Simulation summary

- Bi4PdRh [P2/m]: PET-MAD-S 1.6 (machine-learned potential) highest zone-centre vibration of the computed cell 118.5 cm⁻¹
- ScGa$_{2}$ [#65], (010) slab, Ga-terminated, with Sc beneath: r2SCAN work function 3.73 eV
- Cu$_{9}$SbAs$_{2}$S$_{12}$ [#121]: HSE06 + spin-orbit coupling undoped conductivity over relaxation time (300 K) 1.5e-05 ×10¹⁸ per Ω m s, undoped conductivity over relaxation time (600 K) 0.019 ×10¹⁸ per Ω m s, undoped conductivity over relaxation time (900 K) 0.25 ×10¹⁸ per Ω m s
- IrSbS [Pca21]: r²SCAN+rVV10 shear modulus 100 GPa, Young's modulus 248 GPa
- RbPbNpCl6 [P-31c]: r²SCAN+U electrons per atom (filled shells, Rb 4p) 6.0, band centre from the valence band top (filled shells, Rb 4p) -10.43 eV, electrons per atom (filled shells, Pb 6s) 2.0, band centre from the valence band top (filled shells, Pb 6s) -7.18 eV, electrons per atom (filled shells, Pb 6p) 1.2, electrons per atom (filled shells, Np 6d) 1.6
- Ca5Ga3 [I4/mcm]: r2SCAN volume 29.1 Å³/atom
- Nb6WMn [I4/mmm]: r2SCAN log moment slope with log volume 2.53, hydrostatic bulk modulus 166 GPa
- InAlGa2O6 [Cm]: SevenNet-0 (machine-learned potential) energy of formation -2.07 eV/atom
- lanthanum tungsten nitride [#26]: r2SCAN calculated least direct gap 1.35 eV, calculated band gap with spin-orbit coupling 0.65 eV; vs measured: LaWN3 (R3c): smallest direct gap 2.2 eV (powder), band gap 1.2 eV (powder)
- Nb2SiTe4 [P21/c]: HSE06 calculated band gap 0.38 eV; vs measured: Nb2SiTe4 (monoclinic layered, P21/c): band gap 0.3 eV (single crystal, 77 K, ARPES)
- VMoO5 [P1]: r²SCAN+U+rVV10 hole mass (at 4° from b) 6.8 m_e, hole mass (at 19° from the normal to the bc plane) 42 m_e
- Sc$_{5}$Ni$_{4}$Si$_{6}$ [#71], (013) slab, NSP calculation: r2SCAN surface energy 1.73 J/m2
- Sr$_{2}$Cu$_{2}$ZrSe$_{5}$ [#12]: r2SCAN mean on site force constant (Sr) 60 N/m, mean on site force constant (Cu) 66 N/m, mean on site force constant (Zr) 103 N/m, mean on site force constant (Se) 104 N/m
- Sr$_{2}$SeH$_{2}$ [#164]: LDA lowest optical phonon at the zone centre (negative if imaginary) 102.2 cm⁻¹
- spinel magnesium indium sulfide, In$_{\mathrm{i}}$: r²SCAN with HSE06 band edges (remark: further charges may be stable) zero phonon line (hole capture at charge +2) 1.43 eV, relaxation energy (hole capture at charge +2) 0.40 eV, mean phonon energy (hole capture at charge +2) 35 meV, lower bound on the Huang Rhys factor (hole capture at charge +2) 11.7, classical barrier to nonradiative capture (hole capture at charge +2) 0.65 eV, emission peak if radiative (hole capture at charge +2) 1.02 eV
- TiCoRuAl [F-43m]: r2SCAN rms displacement along one axis at 0 K (Ti) 0.038 Å, rms displacement along one axis at 0 K (Co) 0.037 Å, rms displacement along one axis at 0 K (Ru) 0.030 Å, rms displacement along one axis at 0 K (Al) 0.045 Å
- C$_{8}$H$_{8}$O$_{2}$Te$_{2}$ [#2]: r²SCAN+D3(BJ) energy of formation -0.11 eV/atom
- Mo2Pd6Ag [P-6m2]: r2SCAN nearest neighbours (Pd–Pd) 2.65 Å, nearest neighbours (Mo–Pd) 2.69 Å, nearest neighbours (Ag–Ag) 2.79 Å
- cubic calcium titanate [#221]: revTPSS median energy of the optical transitions 5.894 eV
- olivine lithium manganese arsenate: r²SCAN+U isochoric specific heat at 298 K 0.656 J/(g K)
- MgTi$_{3}$S$_{6}$ [#164]: HSE06 sizes of the largest moments within atomic spheres (Ti) 0.75 μB
- La$_{3}$In$_{2}$Ga [#164], +1.6% isotropic strain within the (11$\bar{2}$0) plane: r²SCAN+rVV10 calculated band gap 0.00 eV
- Ni$_{2}$PtPd [#123]: MACE-MPA-0 (machine-learned potential) energy of formation -0.04 eV/atom
- HfIrSiTe$_{6}$ [#11]: r²SCAN+rVV10 density 7.64 g/cm³, energy above competing phases 18 meV/atom, cohesive energy 4.29 eV/atom, states at Fermi level 0.06 per eV per atom